Calculations on a 2D sheet of MgCuO2 (with the lattice vectors of SnMgO2) with GGA-PBE yield a calculated band-gap energy of 0.00 eV.
Calculations on Li4SiO4 [P-421c] with HSE yield a calculated minimum direct band gap of 7.15 eV, a density of 2.25 g/cm³ and a formation energy with respect to competing phases of 54 meV per atom. In experiments on Li4SiO4 (orthorhombic), the density is 2.39 g/cm³ (299 K).
Calculations on a 2D sheet of 4H-tin(IV) sulfide (1 monolayer) with PET-OMat-S+D3(BJ) (machine-learned potential) yield a cleaving energy of 0.31 J m-2.
With rev-vdW-DF2, we obtain for TlSnClF2 [Amm2] a calculated minimum direct band gap of 2.04 eV.
Calculations on Ca5B3CN5 [I4mm, #107] with r2SCAN+rVV10 yield a calculated minimum direct band gap of 2.36 eV.
Calculations on Be5Ni2N2 [Immm, #71] with GGA-PBE yield a shear modulus of 78 GPa and an E of 200 GPa.
Calculations on Al4Cu3Ni [Pmmm, #47] with GGA-PBEsol yield an E_f of -0.32 eV atom⁻¹.
Calculations on InPdAu2 [P3m1, #156] with GGA-PBEsol (remark: without LO-TO splitting) yield an ω_max(Γ) of 203 cm-1.
Calculations on PaTh2O5Te [P4/nmm, #129] with r2SCAN+rVV10 yield an E_f of -3.67 eV atom⁻¹.
Calculations on AuCu3-type LuPd3 with LDA yield a calculated band-gap energy of 0.00 eV. As measured, it has a band gap of 0 eV (a metal, no gap).
Calculations on ScInN2 [P4/mmm] with GGA-PBE yield an average electron effective mass of 0.10 m0.
With r²SCAN, we obtain for Ni4Mn2MgLi [P4/mmm, #123] a calculated band-gap energy of 0.00 eV.
Calculations on VCrLiO3 [C2, #5] with r2SCAN+U yield a largest local moment of 2.40 Bohr magnetons, a μ_0M_s of 0.00 T and a ferromagnetic stabilization energy relative to the lowest competing magnetic order of -187 meV per magnetic atom.
Calculations on GaGe2Br4F3 [P-6m2] with rev-vdW-DF2 yield a density of 4.02 g/cm³ and a formation energy with respect to competing phases of 201 meV per atom.
With r²SCAN, we obtain for MoTa2CN2 [Amm2, #38] a softest optical mode frequency at q = 0 (negative if unstable) of 177.3 cm-1, an electron-phonon interaction constant lambda of 0.194 and an electron mean free path at 300 K of 17.60 nm.
Calculations on AlTi5Sb2 [I4/mcm, #140] with PBEsol+DMFT at 600 K with a fixed double counting, paramagnetic yield a calculated paramagnetic-phase band gap from dynamical mean-field theory of 0.0 eV, a ratio of the DMFT effective mass to the band mass of 1.3, a Sommerfeld parameter γ per f.u. in dynamical mean-field theory (DMFT) of 17.2 mJ/(mol K²), a largest equal-time local moment ⟨m_z²⟩^(1/2) from dynamical mean-field theory (DMFT) of 1.68 Bohr magnetons and a largest long-lived local moment along one axis in paramagnetic DMFT of 0.2 Bohr magnetons.
Calculations on trichloroborane [P6_3/m, #176] with r2SCAN+D4 yield an E_f of -1.16 eV atom⁻¹.
With r²SCAN, we obtain for LiPtCd2 [Fm-3m] a flat-surface absorptance averaged over the solar spectrum of 22 %, a plasmonic quality factor −ε_1/ε_2 at 633 nm of 2.57, a R at 633 nm of 84 %, a visible light transmittance of a film 10 nm thick of 50 %, a polarised reflectance contrast ΔR at 633 nm of 0 points and a second-largest principal plasma energy ħω_p as a fraction of the largest of 1.
With r2SCAN+U, we obtain for ZnFe3O10P2 [P2_1/c, #14] a density of 4.26 g/cm³ and a formation energy with respect to competing phases of 6 meV per atom.
With HSE06 with spin-orbit coupling, we obtain for PdGeS [P213] a calculated band-gap energy of 0.53 eV.
With golden-rule ionisation rates on PBE orbitals with energies matched to HSE06, we obtain for 1.55 µm of InP, doped to 1e15 cm⁻³ an electron ionisation threshold energy of 3.56 eV.
Calculations on antiperovskite Sr3SbN (temperature: 300, carriers: holes, doping: 19) with AMSET in r2SCAN with spin-orbit coupling yield a μ_h (AMSET, 300 K) of 51 cm²/(V s), a S (AMSET, p = 10¹⁹ cm⁻³, T = 300 K) of 187 uV/K and a p-type PF_max (AMSET, 300 K) of 8.3 μW/(cm K²).
With GGA-PBEsol, we obtain for lithium metal [Im-3m, #229] a density of 0.568 g/cm³, an average nearest-neighbor distance ⟨d_NN⟩ of 2.976 Å, a cell length a of 3.437 Å and an average of the 8 shortest interatomic distances from the Li site of 2.976 Å. Measurements on it find a density of 0.53 g/cm³ and a = 3.479 Å.
Calculations on zircon-type scandium orthophosphate (+1.5% [110] uniaxial strain) with GGA-PBEsol yield a static dielectric constant κ of 11.4.